* Cs2MgSiS4 [Fddd, orthorhombic]: r²SCAN+rVV10 shifted to the HSE06 gap refractive index along the a axis at 589 nm 1.99, refractive index for 589 nm light polarised parallel to the b-axis 1.95, c-axis refractive index at 589 nm 1.94
* CO2 [C2], -3% biaxial strain in the (001) plane, other dimensions held: optB88-vdW calculated smallest valence-to-conduction band gap at the same k-point 7.789 eV
* barium manganite [P-6m2, hexagonal]: r2SCAN shear modulus G 64 GPa, Young's modulus E 163 GPa
* Mg2Cd4Se5Te [P3m1, trigonal]: r²SCAN+SOC formation energy -0.94 eV atom⁻¹
* Ag6IF12 [R-3]: HSE06 size of the largest magnetic moment inside any silver atomic sphere 0.11 μB
* HfTaVO6 [P42nm, tetragonal]: r²SCAN+U minimum Ta–O interatomic distance 1.98 Å, minimum V–O interatomic distance 2.02 Å, minimum Hf–O interatomic distance 2.06 Å
* ordered InI0.5Br0.5 [Amm2, orthorhombic], H interstitial: r²SCAN+rVV10, against HSE06's band edges EC − ED 0.68 eV, acceptor charge transition level referenced to the VBM 0.58 eV, trap depth of the deepest defect level, relative to the nearest band edge 0.58 eV, ΔE_form(H_i, q = +1) at the VBM 1.05 eV
* Sr3RhAu [P21/c, monoclinic]: r2SCAN Sr 4d projected DOS at the Fermi level (states/eV per Sr atom) 0.34, Rh 4d projected DOS at the Fermi level (states/eV per Rh atom) 0.36, Au 5d projected DOS at the Fermi level (states/eV per Au atom) 0.019
* Zn4O3S [I-42m, tetragonal], absolute temperature 300 K: r2SCAN lattice thermal conductivity (kL) 23 W/(m·K), lattice thermal conductivity κl in the absence of isotopic disorder 24 W/(m·K), lattice thermal conductivity at a grain size of 100 nm 9.8 W/(m·K), lattice thermal diffusivity (D_lat) 8.9 mm²/s, CV/V 2.58 MJ/(m³ K), heat-capacity-weighted anharmonic linewidth (% of frequency) 1.3
* SrPb2Cl6 [Pnnm]: derived from HSE06, and from the study of self-trapping (r²SCAN, with the carrier's self-interaction removed), with any spin-orbit correction calculated band gap (including any spin-orbit correction) minus the self-trapped electron level depth 1.03 eV
* KRbLi2ZrTe4 [P2]: HSE06 lowest q = 0 optical phonon frequency ν_opt (minus sign if imaginary) 27.15 1/cm
* PmTbIn2Te4 [P2/m, monoclinic]: r²SCAN+rVV10 real part ε1 of the complex permittivity for 633 nm light 16, optical dielectric constant (imaginary part, 633 nm) 2.9
* Y4IrGa3 [Pmm2, orthorhombic]: r2SCAN unscreened plasma frequency 2.79 eV, vF,rms 3.02 ×10⁵ m/s, ρλ 20.2 ×10⁻¹⁶ Ω m², lowest plasma frequency ωp 1.32 eV, largest principal plasma frequency 3.61 eV, best-axis ρλ 12.6 ×10⁻¹⁶ Ω m²
* Bi3SeCl7 [P3m1, trigonal]: r²SCAN shifted to the HSE06 gap + spin-orbit coupling n(0) 2.31, electronic dielectric constant 5.35, n(589 nm) 2.52, long-wavelength birefringence 0.115, optical anisotropy Δn (589 nm) 0.170, photon energy at which the direct absorption coefficient reaches 1 μm⁻¹ 2.75 eV
* Sr2Al6O11 [Pnnm]: r²SCAN0 volume 11.7 Å³ per atom; vs experiment: volume = 11.84 Å³/atom (diffraction)
* ordered Mg0.4Cd0.6Te [I-4m2, tetragonal]: PBEsol volume 33.9 Å³ per atom